At the r²SCAN+D3(BJ)-ATM level, orthorhombic RbLiBr₂ [Immm, No. 71] (under an applied pressure of 6 GPa) shows a lowest optical phonon at the zone centre (negative if imaginary) of 55.47 cm⁻¹, a mean electronic relative permittivity of 2.943 and a long-wavelength refractive index (mean over directions) of 1.716.
According to r²SCAN, La2GeN [Cmcm] has a field gradient Vzz (Ge) of -11.2 ×10²¹ V/m², a field gradient's asymmetry (Ge) of 0.37, a quadrupole coupling size (Ge) of 53.2 MHz, a highest NQR line (Ge) of 8.77 MHz, a field gradient Vzz (N) of -4.60 ×10²¹ V/m² and a field gradient's asymmetry (N) of 0.05.
At the r²SCAN level, orthorhombic Mo₂FeB₂ [Immm, No. 71] shows a net moment of 0.00 μB per atom.
According to HSE, tetragonal Mn₂Ir₂Co₂GaSi [P4̄m2, No. 115] has a net moment of 1.24 μB per atom.
According to r²SCAN, tetragonal Sr₂CuZnO₄ [P4/mmm, No. 123] (-1% equibiaxial strain in (001)) has a lowest optical phonon at the zone centre (negative if imaginary) of 69.63 cm⁻¹.
According to r²SCAN, hexagonal YPd₆P₄ [P6̄m2, No. 187] has an energy of formation of -0.66 eV per atom.
According to r²SCAN, triclinic Na₂SnSi₂O₇ [P1̄, No. 2] has a computed band gap of 4.51 eV.
At the r²SCAN level, hexagonal Mn₄AlC₃ [P6₃/mmc, No. 194] shows a largest atomic moment of 2.58 μB, a magnetisation of 0.00 T, a size of the spin polarisation at Fermi level of 0.00 % and a lead of parallel spins over the best other order of -28.9 meV per magnetic atom.
According to SevenNet-0 (machine-learned potential), orthorhombic Co₃Pt₂PdNi₂ [Pmmm, No. 47] has a bulk modulus of 190 GPa.
According to r²SCAN with HSE06 band edges, W on V's site in Sr2V2O7 [C2/m] has a transition level above valence band (+1/0) of 3.81 eV and a transition level below conduction band (+1/0) of 1.09 eV.
At the r²SCAN with spin–orbit coupling level, electrons in ZnHfN2 [I-42d] shows a highest power factor over relaxation time (300 K) of 3.3 ×10¹⁰ W/(m K² s), a highest power factor over relaxation time (600 K) of 12 ×10¹⁰ W/(m K² s) and a highest power factor over relaxation time (900 K) of 24 ×10¹⁰ W/(m K² s).
At the PBEsol with spin–orbit coupling level, tetragonal Ti₂MnPt [P4/mmm, No. 123] shows an electron phonon coupling lambda of 0.52, a three lowest branches share of lambda of 59 %, a superconducting temperature of 1.2 K, a superconducting temperature anisotropic of 1.3 K, a superconducting temperature by McMillan's formula of 1.5 K and a superconducting temperature by Allen and Dynes formula of 1.5 K.
According to r²SCAN, monoclinic FeV₂S₄ [C2/m, No. 12] has a Curie temperature of 423 K, a mean field temperature of 673 K, a Curie Weiss temperature of -255 K and a magnon bandwidth of 327 meV.
At the r²SCAN+U level, monoclinic Sr₂Ti₆O₁₃ [C2/m, No. 12] shows a largest spin moment within a sphere of 0.47 μB.
At the r²SCAN+U level, NiFe2(PO4)3 [R-3c] shows a resistivity times mean free path along worst axis of 62.9 ×10⁻¹⁶ Ω m² and a spin polarisation of current of 10 %.
At the GGA-PBEsol level, orthorhombic BaSbAs [Cmmm, No. 65] (under an applied pressure of 4.5 GPa) (remark: doubtful) shows a density of states within about 0.2 eV of the Fermi level of 0.323 states/eV per atom.
At the r²SCAN+rVV10 level, hexagonal La₃CuGeSe₇ [P6₃, No. 173] shows a lattice constant a of 10.718 Å and a lattice constant c of 6.154 Å. In the lab, La3CuGeSe7 (P63) shows a = 10.62 Å (hexagonal).
According to HSE, monoclinic Ti₈C₂N₃ [C2/m, No. 12] (remark: doubtful: it includes the strain energy of another functional's geometry) has an energy of formation of -1.31 eV per atom.
At the r²SCAN+rVV10 level, MgNi2Sn [Fm-3m] shows a plasma frequency along a of 6.58 eV, a plasma frequency along b of 6.58 eV, a plasma frequency along c of 6.58 eV and a highest plasma frequency of any direction of 6.58 eV.
According to r²SCAN+rVV10, rhombohedral Cs₈HBr₄Cl₃ [R3̄m, No. 166] has an electrons per atom (filled shells, Cl 3p) of 5.8 and a band centre from the valence band top (filled shells, Cl 3p) of -2.53 eV.
According to SCAN+rVV10, tetragonal ZrTe [I4₁md, No. 109] has a volume of 23.9 Å³ per atom. As measured, ZrTe (P-6m2) has a volume of 23.68 Å³/atom (diffraction).
At the GGA-PBEsol level, orthorhombic PuGe [Pnma, No. 62] (+1.5% equibiaxial strain in (100)) shows a density of states within about 0.2 eV of the Fermi level of 3.046 states/eV per atom, a spin polarisation near the Fermi level of 87.90 %, a largest spin moment on one atom of 5.028 μB, an energy relative to the unstrained cell of 2.949 meV/atom and a mean in-plane stress, positive in tension of 1.228 GPa.
According to WC, NiCu3 [Pm-3m] (on the lattice of PtCu3) has a net moment of 0.00 μB per atom.
At the r²SCAN level, tetragonal Sr₂PdCu₄Ge₃ [P4̄m2, No. 115] shows a unscreened plasma energy of free electrons of 4.52 eV, a least unscreened plasma energy over polarisations of 2.37 eV, a lowest plasmon of 13.55 eV, a plasmonic quality −ε1/ε2 at 633 nm of 0.46, a sunlight absorbed by an opaque piece of 38 % and a daylight through a 10 nm film of 36 %.
According to r²SCAN+rVV10, BaAu2GeSe2S2 [C2] has a field gradient Vzz (Ba) of -6.66 ×10²¹ V/m², a field gradient's asymmetry (Ba) of 0.72, a quadrupole coupling size (Ba) of 38.0 MHz, a highest NQR line (Ba) of 20.6 MHz and a field gradient Vzz (Ge) of 0.35 ×10²¹ V/m².
At the r²SCAN+U level, monoclinic V₂(SO₄)₃ [C2/c, No. 15] shows an elastic constant (C44) of 67.4 GPa, an elastic constant (C55) of 65.6 GPa, an elastic constant (C66) of 37.4 GPa, an elastic constant (C15) of 4.0 GPa, an elastic constant (C25) of 3.3 GPa and an elastic constant (C35) of -4.0 GPa.
At the MACE-MPA-0+D3(BJ) (machine-learned potential) level, tetragonal CsZn₄P₂As [P4/mmm, No. 123] shows a volume of 21.6 Å³ per atom.
At the r²SCAN level, hexagonal MoO₃ [P6₃, No. 173] shows a lowest optical phonon at the zone centre (negative if imaginary) of 155.4 cm⁻¹.
According to r²SCAN+SOC, cubic CsSrIrH₆ [F4̄3m, No. 216] has a computed band gap of 2.94 eV.
At the GGA-PBEsol level, rock-salt ThC shows a shear modulus of 74 GPa and a Young's modulus of 190 GPa.
According to r²SCAN, orthorhombic MnIrSi(100) surface [Pnma, No. 62] (top layer Mn, then Ir) has a work function of 3.94 eV.
At the r²SCAN level, rhombohedral Sc₅Zr₃N₈ [R3̄m, No. 166] shows a resistivity at 300 K of a square wire 8 nm wide in r2SCAN, with any correction for spin-orbit coupling of 28.5 μΩ cm, a Drude lifetime of the electrons at 300 K in r2SCAN, with any correction for spin-orbit coupling of 12.1 fs, a phonon-limited resistivity at 77 K by Ziman's formula in r2SCAN, with any correction for spin-orbit coupling of 0.51 μΩ cm, a plasma energy in r2SCAN, with any correction for spin-orbit coupling of 5.86 eV, a rise of the phonon-limited resistivity with temperature at 300 K of 0.500 % per K and a ratio of the highest to the lowest resistivity by direction in r2SCAN, with any correction for spin-orbit coupling of 1.01.